Simulation summary

MnMoCl6 [C2] by r2SCAN (remark: the magnetic order is undecided) -> magnetic moment per atom 0.88 Bohr magnetons per atom
LiSbSe2 [Fd-3m] by r2SCAN -> electronic dielectric constant 12.21, lowest zone-centre optical mode frequency -18 cm^-1, maximum phonon frequency ω_max at Γ (with NAC) 265 cm^-1
Zn4RbAs3 [P4/mmm] by r²SCAN+rVV10 -> magnetic moment per atom 0.00 Bohr magnetons per atom
MoTeO5 [C2] by at 0 K, r²SCAN+rVV10 -> max. clamped EO coefficient rij 19.39 pm/V, maximum clamped electro-optic figure of merit n³r 255.6 pm/V, n³r^S/ε in the optimum orientation (ε ∥ applied field) 8.96 pm/V
TlCsO2 [C2/m] by r2SCAN -> cell volume per atom 25.1 A^3/atom
GeSi5 [I-4m2] by PBEsol -> K0 90 GPa
hafnia(100) slab [P42/nmc], 16.2-Å-thick slab by rev-vdW-DF2 -> E_vac − E_VBM 5.90 eV
boron nitride [P-6m2] by rev-vdW-DF2 -> theoretical lowest direct bandgap 4.401 eV; vs experiment: BN (hexagonal (layered), P63/mmc): smallest direct gap = 6.42 eV (film, 300 K, photocurrent excitation spectroscopy)
elpasolite Cs2NaYF6 [Fm-3m] by r2SCAN -> theoretical density 4.44 g/cm³, signed distance to the hull of all other phases (positive above) -29 meV per atom, cohesive energy 4.79 eV/atom
AuLaGe [P63mc], (0001) plane strained biaxially by -1.5% by r2SCAN -> strain component in the direction normal to (0001) 2.143 %
O3-ScNaO2 [R-3m], (0001) plane strained biaxially by -1% by PW91 -> cell volume per atom 11.8 A^3/atom; vs experiment: unstrained ScNaO2 (R-3m): volume = 11.77 Å³/atom (diffraction)
cesium hexafluorostannate [P-3m1] by HSE06 -> theoretical smallest direct gap 8.05 eV
HgTlBr3 [Pnma] by r²SCAN+rVV10 -> magnetic moment per atom 0.00 Bohr magnetons per atom
InGaSe2 [P63mc], sheet, 2 layers by PBE+D3(BJ) -> cleavage energy 0.31 J m-2
CaZnC2O6 [R-3] by PBEsol -> frequency of the lowest Γ-point optical mode (negative values denote imaginary frequencies) 127.9 cm^-1, κl,avg (300 K) 3.879 W/m·K, phonon thermal conductivity κph in the plane normal to c at 300 K 4.095 W/m·K, κL along the c axis at 300 K 3.448 W/m·K, average lattice thermal conductivity of the isotopically pure crystal at 300 K 3.902 W/m·K
BiNb [P4/nmm] by r2SCAN -> magnetic moment per atom 0.00 Bohr magnetons per atom